Calculated properties

Crystal & Space group & System & experiment & Functional & Remark & Result \\
\hline
Cu$_2$GaF$_6$ & Pnnm, orthorhombic & - & - & r2SCAN & - & stiffness coefficient c$_{11}$ 47.0 GPa; stiffness coefficient c$_{12}$ 25.2 GPa; stiffness coefficient c$_{13}$ 53.2 GPa; stiffness coefficient c$_{22}$ 82.9 GPa; stiffness coefficient c$_{23}$ 46.6 GPa; stiffness coefficient c$_{33}$ 137 GPa \\
crystalline V on amorphous ZrO2 & - & - & - & r2SCAN with HSE06 band edges & a learned potential made the glass; doubtful & p-type SBH 4.202 eV \\
tephroite (manganese orthosilicate) & - & - & volume = 11.62 Å³/atom (diffraction) & r2SCAN+U, at 300 K with vibrations & - & volume per atom 12 Å³ per atom \\
MgIn2O4 & P4122 & (001) surface, against: GaN & - & band alignment (HSE06, as a correction to r2SCAN) & about 0.4 eV less on a face of like energy & HSE06 CBO vs. GaN -0.86 eV; HSE06 limiting barrier height from GaN at the most stable surface -0.86 eV \\
Zr$_2$As & Pnma, orthorhombic & - & - & r2SCAN & - & electric field gradient (EFG) V$_{zz}$ at arsenic nuclei 7.21 ×10²¹ V/m²; As quadrupolar asymmetry parameter η$_Q$ 0.17; absolute value of eQV_zz/h at the arsenic nucleus 54.2 MHz; highest nuclear quadrupole resonance frequency of arsenic 27.2 MHz \\
TiNb$_{14}$Mo & Cmmm, orthorhombic & - & - & r2SCAN & - & fractional change in magnetic moment per fractional change in volume 8.56 \\
CuP$_{10}$ & P$\bar{1}$, triclinic & Se at the P position, site 2i at 0.25 0.91 0.55, in the growth that favours it most & - & r2SCAN+rVV10 with HSE06 band edges & - & E$_f$(q = +1, E$_F$ = E$_{VBM}$) 0.15 eV; E$_f$(q = 0, E$_F$ = E$_{VBM}$) 1.37 eV; E$_f$(q = -1, E$_F$ = E$_{VBM}$) 2.83 eV \\
C$_{15}$H$_{12}$BF$_4$N$_3$O & P$\bar{1}$, triclinic & - & - & r2SCAN+rVV10 & - & minimum hydrogen–nitrogen bond distance d$_{min}$ 1.03 angstrom; minimum carbon–hydrogen bond distance d$_{min}$ 1.08 angstrom; minimum carbon–oxygen bond distance d$_{min}$ 1.25 angstrom; minimum carbon–nitrogen bond distance d$_{min}$ 1.32 angstrom; distance between nearest carbon atoms 1.37 angstrom; minimum boron–fluorine bond distance d$_{min}$ 1.39 angstrom \\
strontium magnesium tungstate (Sr$_2$MgWO$_6$) & P$\bar{1}$, triclinic & - & - & PBEsol & - & crystallographic density D$_x$ 6.499 g/cm³; average nearest-neighbour interatomic distance 2.063 angstrom; unit-cell parameter a 5.547 angstrom; unit-cell edge length b 5.547 angstrom; length of lattice vector c 5.587 angstrom; mean bond length between the W site and its 6 nearest neighbours 1.919 angstrom \\
KLiTe & P4/nmm, tetragonal & - & - & r2SCAN+rVV10 & - & minimum lithium–tellurium bond distance d$_{min}$ 2.85 angstrom; minimum potassium–lithium bond distance d$_{min}$ 3.51 angstrom \\
Mg$_2$HgZnTe$_4$(11$\bar{2}$0) surface & P3m1, trigonal & 11.2 Å film & - & HSE06 & - & surface ionization potential (IP) 5.8 eV \\
Co$_4$ZnAl$_3$ & P4/mmm, tetragonal & - & - & AM05 & - & D(E) averaged from about 0.2 eV below to about 0.2 eV above E$_F$ 0.333 states/eV per atom \\
Mo/GaSb (110) metal-semiconductor junction & - & - & - & r2SCAN with HSE06 band edges & this method failed a lab check: a barrier's change between two contacts on one III–V crystal; this method failed a lab check: a barrier's change between two nitrides or other such compounds on Si or Ge & n-type SBH 0.23 eV; p-type SBH 0.30 eV \\
Zr2PdCu3In2 & P-4m2 & - & - & LAK & - & D(E) averaged from about 0.2 eV below to about 0.2 eV above E$_F$ 0.233 states/eV per atom \\
Sc5Mg2Rh2Cu & P4/mbm & - & - & r2SCAN & - & 400–700 nm absorption cross section per volume of a sphere in water in the small-particle limit 21 μm²/μm³; 700–1350 nm absorption cross section per volume of a sphere in water in the small-particle limit 6.0 μm²/μm³ \\
Sn$_4$Si$_3$Ge$_5$ & Cm, monoclinic & - & - & HSE06 & - & D(E) averaged from about 0.4 eV below to about 0.4 eV above E$_F$ 0.036 states/eV per atom \\
β-(Al$_x$Ga$_{1-x}$)$_2$O$_3$ (x = 0.25)–β-Al$_x$In$_{1-x}$GaO$_3$ (x = 0.75) heterointerface, coherently strained to (001)-oriented β-Al$_{0.5}$Ga$_{1.5}$O$_3$ & - & - & - & a dielectric-dependent hybrid with spin–orbit coupling & - & conduction band offset of β-Al$_{0.75}$In$_{0.25}$GaO$_3$ with respect to β-Al$_{0.5}$Ga$_{1.5}$O$_3$ 0.013 eV; theoretical bandgap of β-Al$_{0.5}$Ga$_{1.5}$O$_3$ 5.547 eV; theoretical bandgap of β-Al$_{0.75}$In$_{0.25}$GaO$_3$ 5.583 eV \\
infinite-layer SrCuO2 & P4/mmm & - & - & LDA & - & min. optical phonon freq. at Γ (imag. as negative) 154.9 cm^-1 \\
bismuth niobate (BiNbO$_4$) & I4$_1$/a, tetragonal & free holes & - & HSE06 with spin–orbit coupling & - & Seebeck coefficient S at T = 900 K and doping concentration 1e+18 cm⁻³ 777 uV/K; Seebeck coefficient S at T = 900 K and doping concentration 1e+19 cm⁻³ 578 uV/K; Seebeck coefficient S at T = 900 K and doping concentration 1e+20 cm⁻³ 380 uV/K; Seebeck coefficient S at T = 900 K and doping concentration 1e+21 cm⁻³ 186 uV/K \\
Fe$_3$Rh$_4$Zn & Pmmm, orthorhombic & - & - & r2SCAN & - & electric field gradient (EFG) V$_{zz}$ at zinc nuclei -1.21 ×10²¹ V/m²; Zn quadrupolar asymmetry parameter η$_Q$ 0.23; absolute value of eQV_zz/h at the zinc nucleus 3.56 MHz; highest nuclear quadrupole resonance frequency of zinc 1.06 MHz \\
calcium dialuminate (CaAl$_4$O$_7$) & C2/c, monoclinic & free holes & - & r2SCAN with spin–orbit coupling & - & Seebeck coefficient S at T = 900 K and doping concentration 1e+18 cm⁻³ 734 uV/K; Seebeck coefficient S at T = 900 K and doping concentration 1e+19 cm⁻³ 535 uV/K; Seebeck coefficient S at T = 900 K and doping concentration 1e+20 cm⁻³ 336 uV/K; Seebeck coefficient S at T = 900 K and doping concentration 1e+21 cm⁻³ 127 uV/K \\
Ba2ScTiS6 & R-3m & - & - & r2SCAN & - & reflectance at 450 nm 22 %; reflectance at 550 nm 24 %; reflectance at 633 nm 30 %; reflectance at 650 nm 30 % \\
LaY$_2$ScSe$_6$ & R3, rhombohedral & - & - & r2SCAN+rVV10 shifted to the HSE06 gap & - & n(0) 2.55; high-frequency dielectric constant 6.49; index of refraction at 589 nm 2.78; long-wavelength birefringence 0.021; optical birefringence at 589 nm 0.015; Abbe's number 7.7 \\
MnCo$_3$ & Pm$\bar{3}$m, cubic & - & Co0.75Mn0.25 (alloy, Fm-3m): ordered moment = 0.21 μB (for Mn, average moment), ordered moment = 0.6 μB (for Co, average moment) & r2SCAN & - & site-projected magnetic moment of Mn 3.49 μ_B; site-projected magnetic moment of Co 1.92 μ_B \\